DFT results

crystal & symmetry & case & functional & remark & result & experiment \\
\hline
Fe6IrSi & P4/mmm & - & r2SCAN+SOC & - & μ₀H_a 1.2 T; dimensionless magnetic hardness (κ) 0.54; upper limit of the energy product 796 kJ/m³; total spin magnetisation (μ₀M_spin) 2.00 T & - \\
C16H19N2Sb & P-1 & - & DFT-HSE06 & - & calculated band gap E_g 3.02 eV & - \\
Al2SiSe & I-42d & - & DFT-r2SCAN & - & average partial charge on aluminum by Bader partitioning 1.96 e; average partial charge on silicon by Bader partitioning -2.33 e; average partial charge on selenium by Bader partitioning -1.59 e & - \\
Hf3Zr2N5 & I4/mmm & C substituting for N (next to 1 Hf and 5 Zr), on 1 of 25 sublattice sites & DFT-PBEsol & - & substitution energy 1.70 eV & - \\
Sr2ZnHfSe5 & Cmc21 & - & r2SCAN+rVV10 & - & distance to the convex hull 24 meV/atom; cohesive energy (E_coh) 4.60 eV/atom; ρ 5.92 g cm⁻³; ΔE_f with SOC -1.735 eV/atom & - \\
PdGa2O5 & P2/m & - & DFT-r2SCAN & - & calculated smallest direct band-gap energy E_g,dir 1.10 eV & - \\
scheelite-type yttrium vanadate & - & uniaxial [001] strain of -2% & PET-OMat-S (machine-learned potential) & - & V/N 12.1 Å^3/atom & unstrained YVO4 (I41/amd): volume 13.28 Å³/atom (diffraction) \\
Sr8PtSi2O14 & C2 & missing Pt atom, at the chemical potential limit most favorable to the defect & r2SCAN with HSE06 band edges & further charges may be stable & E_form at the VBM (q = +2) 3.63 eV; E_form at the VBM (q = 0) 3.60 eV; E_form at the VBM (q = -1) 5.07 eV; E_form at the VBM (q = -2) 6.53 eV; E_form at the VBM (q = -3) 9.44 eV; E_form at the VBM (q = -4) 10.47 eV & - \\